Calculated properties

## Al2NbZr3 (P-3m1, trigonal)
r2SCAN results
Zr–Al nearest-neighbor distance: 2.81 Å
Zr–Nb nearest-neighbor distance: 2.88 Å

## Cs2F5Ni (P4/mmm, tetragonal)
r2SCAN+U results
main component V_zz of the EFG tensor at Cs: 13.0 ×10²¹ V/m²
η_Q(Cs): 0.55
magnitude of e²qQ/h at the Cs site: 1.08 MHz
highest NQR transition frequency for Cs: 0.224 MHz
main component V_zz of the EFG tensor at Ni: -8.85 ×10²¹ V/m²
η_Q(Ni): 0.00

## K2Nb5O15Y (Cmmm, orthorhombic)
r2SCAN+SOC results
valence-band spin splitting: 0.00 meV
valence-band spin-splitting strength α_v: 0.00 eV Å
CB spin splitting: 0.00 meV
conduction band spin splitting parameter α_c: 0.00 eV Å

## NbO6Sr2Tm (Imm2, orthorhombic)
HSE06 results
remark: 4f levels left out
theoretical band gap: 4.54 eV

## C5H4BrClCuN (P2_1/c, monoclinic)
r2SCAN+rVV10 results
bulk elastic modulus: 15 GPa

## AlGdO3 perovskite
r2SCAN results
average spin moment per Gd atom including induced moments: 7 Bohr magnetons

## C5O3Ti8 (R-3m, rhombohedral)
r2SCAN results
bulk elastic modulus: 250 GPa

## Ca3Au4Zn4 (Immm)
r2SCAN results
mean Bader basin volume V_Bader of Ca: 13.9 Å^3
mean Bader basin volume V_Bader of Au: 29.4 Å^3
mean Bader basin volume V_Bader of Zn: 16.3 Å^3

## AgBi3 (Imm2, orthorhombic)
r2SCAN+rVV10, from the Fermi surface results
average unscreened plasma frequency: 5.93 eV

## Cl6CsHTc (Cm, monoclinic)
HSE06 results
theoretical band gap: 3.00 eV

## Mo(110) coating on X2 oxyorthosilicate-structured Y2SiO5(001)
r2SCAN+rVV10 with HSE06 band edges results
n-type Schottky barrier: 2.98 eV

## GeMgO4Zn (Imma, orthorhombic)
r2SCAN results
remark: without LO-TO splitting
highest Γ-point phonon frequency: 715 cm⁻¹

## CaSi2 on Ge(110)
r2SCAN results
interfacial energy σ: 0.0930 J/m2

## Cd5FeY (P4/mmm, tetragonal), (110) plane strained biaxially by +0.8%
MACE-MPA-0 (machine-learned potential) results
remark: not the ground state
energy relative to the unstrained structure: 0.733 meV/atom
mean in-plane normal stress in the tension-positive convention: 0.640 GPa

## Ni3Ta (Pmmn, orthorhombic), temp. 300 K
r2SCAN results
median heat-carrier MFP: 21 nm
median phonon group velocity (heat-carrying modes): 2.4 km s⁻¹
τ_median of heat-conducting phonons: 8.7 ps

## Ba8As5 (C2/m)
r2SCAN+rVV10 results
ΔH_f: -1.19 eV/atom

## Ta4W (R-3m, rhombohedral), -4.5% [11-20] uniaxial strain
rev-vdW-DF2 results
average DOS within approximately ±0.2 eV of the Fermi level: 1.046 states/eV per atom
energy relative to the unstrained structure: 21.56 meV/atom
longitudinal stress in uniaxial tension (+) or compression (−): -8.592 GPa

## EuHgNaSb (F-43m, cubic)
r2SCAN+rVV10 results
ΔH_f: -0.78 eV/atom

## AuBa6Pt2 (P-31m, trigonal), neutral barium vacancy (VBa), cell size N_atoms = 27
SG4 results
remark: doubtful
average DOS within approximately ±0.4 eV of the Fermi level: 0.642 states/eV per atom

## VF4 (Pbam)
r2SCAN+U+rVV10 results
electron mass parallel to the c-axis: 14 m_e
electron effective mass along [100]: 30 m_e

## Se2Te (C2/m, monoclinic), 2D sheet, 4 layers thick
PET-MAD-S 1.6+D3(BJ) (machine-learned potential) results
cleavage energy: 0.39 J/m2

## CuRu2Sc4 (R-3m, rhombohedral)
r2SCAN results
absorption cross section per unit volume of a small sphere in water from 400 to 700 nm: 16 μm²/μm³
absorption cross section per unit volume of a small sphere in water from 700 to 1350 nm: 4.7 μm²/μm³

## AlCo4Fe3 (P4/mmm, tetragonal)
r2SCAN+DMFT at 600 K with a fixed double counting results
spectral weight on magnetic ions normalised to the total at the poorer edge of the DMFT energy gap, assigned 0 if there is no gap or a broad band sets it: 0.00 %

## NiPd2Se4 (C2/m, monoclinic)
r2SCAN results
absorption cross section per unit volume of a small sphere in water from 400 to 700 nm: 24 μm²/μm³
absorption cross section per unit volume of a small sphere in water from 700 to 1350 nm: 3.6 μm²/μm³

## LaPb3/Si(110) interface
r2SCAN with HSE06 band edges results
remark: this method failed its lab check
n-type Schottky barrier: 0.59 eV
p-type Schottky barrier: 0.53 eV

## ZnTe (P6422), -1% biaxial strain in the (10-10) plane
GW (G0W0 from HSE06) results
theoretical min. direct gap: 1.520 eV
experiment: unstrained ZnTe (F-43m): band gap = 2.26 eV

## Cu2Ge2Y (I4/mmm, tetragonal)
r2SCAN results
hyperbolic bandwidth: 0.00 eV
interband ε_2 averaged over 800–2500 nm: 27

## Ga2YZn (P4/nmm, tetragonal)
PBEsol results
ΔH_f: -0.39 eV/atom

## BaCO3 (R3m), -1% biaxial strain in the (0001) plane
HSE06+BSE results
binding energy E_bind of the lowest momentum-direct exciton: 2.065 eV
index of refraction at 589 nm (excitons included): 1.784
experiment: unstrained BaCO3 (Pnma): refractive index = 1.6 (pigment)

## Ni8Pt2Si (C2/m, monoclinic)
r2SCAN results
plasma energy: 4.30 eV
Fermi-surface rms average of v_F: 2.95 ×10⁵ m/s
electrical resistivity times electron MFP: 10.5 ×10⁻¹⁶ Ω m²
minimum plasma frequency: 3.98 eV
max. plasma freq.: 4.49 eV
figure of merit ρλ along the optimal transport axis: 8.83 ×10⁻¹⁶ Ω m²

## C3Nb2V2 (R3m, rhombohedral)
optB86b-vdW results
average DOS within approximately ±0.4 eV of the Fermi level: 0.607 states/eV per atom

## matlockite-type BiIO, structure from r2SCAN with the rVV10 vdW correction
HSE06 with spin-orbit coupling results
theoretical band gap: 1.89 eV
experiment: band gap = 1.76 eV (indirect)